HSE06 run on Ga2Te5 (I4/m), Pb substituting for Te (4-fold site), 1 in 20 finished: calculated largest gap near E_F = 1.457 eV, calculated E_gap (HOMO-LUMO) = 1.457 eV [observed: Ga2Te5 (I4/m): smallest direct gap = 1.36 eV (film, optical absorption corrected for scattering)]
HSE06 run on beta-LiAl (Fd-3m), +2.25% biaxial strain in the (110) plane, other dimensions held finished: calculated band gap E_g = 0.00 eV [observed: unstrained LiAl (NaTl type, Fd-3m): band gap = 0 eV (metallic, no gap)]
r²SCAN run on rhombohedral Sc4Ru2CuSn (R-3m), 99Ru Mössbauer effect finished: isomer shift (IS) at the Ru site relative to Ru metal = 0.01 mm/s, quadrupolar coupling constant at the Ru nucleus = -0.01 mm/s, Ru-site V_zz = -0.123 ×10²¹ V/m², EFG asymmetry (Ru) = 0.00
r2SCAN+U run on rhombohedral Ni2FePdO6 (R3) finished: Ni-projected mean phonon frequency = 247 cm⁻¹, Fe-projected mean phonon frequency = 230 cm⁻¹, Pd-projected mean phonon frequency = 251 cm⁻¹, O-projected mean phonon frequency = 440 cm⁻¹
r2SCAN+rVV10 run on triclinic C14H18HgI2N2 (P-1) finished: average Bader charge of N = -1.33 e, average Bader charge of H = 0.04 e, average Bader charge of Hg = 0.59 e, average Bader charge of C = 0.14 e, average Bader charge of I = -0.36 e
MACE-MPA-0 (machine-learned potential) run on hexagonal Ta4Nb3 (P6/mmm), biaxial ε_∥ = -2.4%, (0001) plane finished: cell volume per atom = 18.4 A^3/atom
r2SCAN+rVV10 run on monoclinic HAsTeO5 (P21/c) finished: elastic shear modulus = 22.3 GPa, elastic modulus = 56.4 GPa, Poisson ratio = 0.26, volumetric mass density = 4.65 g/cm³, bulk modulus (K) = 39.5 GPa, universal anisotropy index A^U = 0.41
HISS run on B4CO4 (I-4) finished: bulk modulus B = 284 GPa